Simulation summary

We ran r2SCAN+U on triclinic Pu2Fr3Cl8 (#2) and found that its mean Bader charge (Fr) is 0.89 e, its mean Bader charge (Pu) is 1.84 e and its mean Bader charge (Cl) is -0.79 e.

We ran r2SCAN + spin-orbit coupling on conduction electrons in tetragonal barium copper sulfur fluoride (#129) and found that its Seebeck coefficient at 300 K (doping 1e+18 per cm³) is -427 μV/K, its Seebeck coefficient at 300 K (doping 1e+19 per cm³) is -234 μV/K and its Seebeck coefficient at 300 K (doping 1e+20 per cm³) is -79 μV/K.

When tetragonal GaPd7As2Te2 (#139) is calculated with r²SCAN, the mean Bader charge (Pd) is -0.17 e, the mean Bader charge (Ga) is 0.66 e, the mean Bader charge (As) is 0.16 e and the mean Bader charge (Te) is 0.12 e.

When amorphous Si50Ge20Se30 is calculated with r2SCAN+rVV10 (remark: a learned potential made the glass; this method failed its lab check; its conductivities tend to be low), the Allen-Feldman thermal conductivity (100 K) is 0.214 W/(m K), the Allen-Feldman thermal conductivity (150 K) is 0.245 W/(m K), the Allen-Feldman thermal conductivity (200 K) is 0.261 W/(m K), the Allen-Feldman thermal conductivity (250 K) is 0.270 W/(m K), the Allen-Feldman thermal conductivity (400 K) is 0.281 W/(m K) and the Allen-Feldman thermal conductivity (500 K) is 0.284 W/(m K).

When tetragonal ordered W2.5Mo0.5Cr2 (#123) is calculated with r²SCAN, the interband ε2 (3 eV) is 25 and the interband ε2 (5 eV) is 23.

When tetragonal CrBiGeO6 (#102) is calculated with r2SCAN+U, the electrons per atom (filled shells, Ge 4s) is 0.6, the band centre from the valence band top (filled shells, Ge 4s) is -8.44 eV, the electrons per atom (filled shells, Ge 4p) is 0.9, the band centre from the valence band top (filled shells, Ge 4p) is -5.45 eV, the electrons per atom (filled shells, O 2p) is 5.0 and the band centre from the valence band top (filled shells, O 2p) is -3.45 eV.

We ran harmonic phonons in HSE06 (as a correction to r2SCAN's) on orthorhombic strontium gallate (#62) (element: Sr) and found that its lowest optical phonon at Γ (negative if imaginary) by HSE06 is 85 cm⁻¹, its highest phonon at Γ without the LO shift by HSE06 is 641 cm⁻¹, its lowest phonon among the waves that double the cell (negative if imaginary) by HSE06 is 55 cm⁻¹, its most imaginary phonon (negative, or 0 if there is none) by HSE06 is 0 cm⁻¹, its top of the phonon spectrum by HSE06 is 644 cm⁻¹ and its mean phonon frequency by HSE06 is 339 cm⁻¹.

When CO2 (P42/mnm) (at 2 GPa) is calculated with LDA (remark: without LO-TO splitting), the highest zone-center phonon frequency is 2396 cm-1. In the lab, CO2 (alpha-CO2 (cubic), Pa-3) shows a highest zone-centre phonon of 2344 cm⁻¹ (film, 65 K, infrared transmission spectroscopy).

When TlAgTeF6 (P3) is calculated with r²SCAN, the nearest neighbours (Te–F) is 1.95 Å, the nearest neighbours (Ag–F) is 2.33 Å and the nearest neighbours (Tl–F) is 2.78 Å.

When monoclinic PdZnLa2O6 (#14) is calculated with r²SCAN, the energy above hull is 0.0 meV/atom, the cohesive energy is 5.47 eV/atom and the density is 7.27 g/cm³.

We ran HISS on trigonal Al3InP3As (#156) and found that its calculated smallest direct gap is 2.762 eV.

When monoclinic Cu3Ag2 (#12) is calculated with r²SCAN, the volume is 13.9 Å³/atom.

When holes in the valence band of orthorhombic In4Ba5Te4S7 (#44) is calculated with r2SCAN + spin-orbit coupling, the Seebeck coefficient at 300 K (doping 1e+18 per cm³) is 475 μV/K, the Seebeck coefficient at 300 K (doping 1e+19 per cm³) is 277 μV/K, the Seebeck coefficient at 300 K (doping 1e+20 per cm³) is 94 μV/K and the Seebeck coefficient at 300 K (doping 1e+21 per cm³) is 21 μV/K.

We ran r2SCAN+rVV10 on a (1 0 0)-oriented surface of tetragonal TlGeTe2 (#113) and found that its surface energy is 0.25 J/m2.

When hexagonal Ga3Zr5O (#193) is calculated with r²SCAN, the volume is 17.8 Å³/atom.

We ran r2SCAN+rVV10 shifted to the HSE06 gap on whewellite (CaC2O4·H2O) and found that its onset of direct absorption at 1 per μm is 5.34 eV, its calculated onset above band gap is 0.02 eV, its onset of direct absorption at 10 per μm is 6.46 eV, its direct absorption at 589 nm is 0.00 per μm and its efficiency of an ideal solar cell 0.5 μm thick by direct absorption is 0.0 %.

When triclinic LiI·2H2O (#2) is calculated with r2SCAN+rVV10, the electron mass within layers is 0.40 m_e, the electron density of states mass is 0.39 m_e, the effective density of conduction states at 300 K is 6.2e+18 per cm³, the distance to the next conduction band is 1.48 eV, the hole mass is 5.1 m_e and the hole mass within layers is 7.1 m_e.

We ran r2SCAN+rVV10 on Cr(100) [Im-3m]/MgO(100) [Fm-3m], fit 2 (remark: this method failed a lab check: work of separation) and found that its work of separation is 0.768 J/m².

When monoclinic HgCdSn2S4 (#10) is calculated with PBEsol, the volume is 24.4 Å³/atom.

When holes in MgGeN2 (I-42d) is calculated with r2SCAN + spin-orbit coupling, the Seebeck coefficient at 900 K (doping 1e+18 per cm³) is 840 μV/K, the Seebeck coefficient at 900 K (doping 1e+19 per cm³) is 642 μV/K, the Seebeck coefficient at 900 K (doping 1e+20 per cm³) is 445 μV/K and the Seebeck coefficient at 900 K (doping 1e+21 per cm³) is 253 μV/K.

We ran r2SCAN + spin-orbit coupling on electrons in γ-SeO2 (Pmc21) and found that its Seebeck coefficient at 900 K (doping 1e+18 per cm³) is -712 μV/K, its Seebeck coefficient at 900 K (doping 1e+19 per cm³) is -514 μV/K, its Seebeck coefficient at 900 K (doping 1e+20 per cm³) is -317 μV/K and its Seebeck coefficient at 900 K (doping 1e+21 per cm³) is -135 μV/K.

When tetragonal ordered Hg0.5Zn0.5S (#115) is calculated with r2SCAN + spin-orbit coupling, the valence spin splitting is 2 meV, the valence spin splitting coefficient α is 0.19 eV Å and the conduction spin splitting is 0.00 meV.

When neutral antisite Sn on the S sublattice (SnS) (site 1 of 2) in trigonal ordered SnS0.5Se1.5 (#156) (36-atom cell) is calculated with PBEsol+D3, the calculated gap between filled and empty levels is 0.000 eV.

We ran r²SCAN on tetragonal MnZr2Ge2 (#127) and found that its net magnetic moment is 0.56 μB/atom.